r²SCANh predicts that a neutral In vacancy in MgIn2Se4 (P-42m) (28-atom cell) has a calculated widest gap near the Fermi level of 1.194 eV, a calculated gap between filled and empty levels of 0.000 eV, a net spin moment of the cell of 1 μB and a largest spin moment on one atom of 0.155 μB. PBEsol gives the point defect Zn_Al (site 2 of 3) in InAl3P4 (No. 6) (1 in 12) a calculated widest gap near the Fermi level of 1.399 eV and a calculated gap between filled and empty levels of 0.000 eV. HSE06 predicts that Rb2PoBr6 (No. 225) has a calculated widest gap near the Fermi level of 3.296 eV and a calculated gap between filled and empty levels of 3.296 eV. LDA gives Si substituting for Ga in Ga2Al5P7 (Imm2) (1 in 4) a calculated widest gap near the Fermi level of 1.230 eV and a calculated gap between filled and empty levels of 0.000 eV. HISS predicts that the point defect Fe_Zn in cubic zinc nitride (1 in 24) has a calculated widest gap near the Fermi level of 1.644 eV, a calculated gap between filled and empty levels of 1.644 eV, a net spin moment of the cell of 4 μB and a largest spin moment on one atom of 3.357 μB. Experiment gives Zn3N2 (cubic anti-bixbyite, Ia-3) a band gap of 1.2 eV (film, optical transmittance and reflectance). HSE06 predicts that the point defect Mo_Ga in wurtzite gallium(III) arsenide (No. 186) (1 in 18) has a calculated widest gap near the Fermi level of 0.666 eV, a net spin moment of the cell of 1 μB and a largest spin moment on one atom of 0.822 μB. As measured, undoped GaAs (phase not stated) has a band gap of 1.4 eV (n+ layer, rounded value). optPBE-vdW predicts that the point defect P_N (site 5 of 8) in YSc3Al4N8 (No. 8) (3.12% P) (remark: doubtful: the cells may differ in a second way, such as a distortion that only some of them made, so their differences needn't come from the stated change) has a calculated widest gap near the Fermi level of 1.142 eV and a calculated gap between filled and empty levels of 1.142 eV. WC predicts that the point defect Ru_Be in beta-beryllia (1 in 16) (remark: doubtful) has a calculated widest gap near the Fermi level of 2.201 eV. In experiments on undoped BeO (P63mc), the band gap is 10.59 eV (ground-state structure, not zinc-blende; at Γ). AM05 gives CdIn2O4 (cadmium indate) (No. 141) a calculated widest gap near the Fermi level of 1.018 eV and a calculated gap between filled and empty levels of 1.018 eV.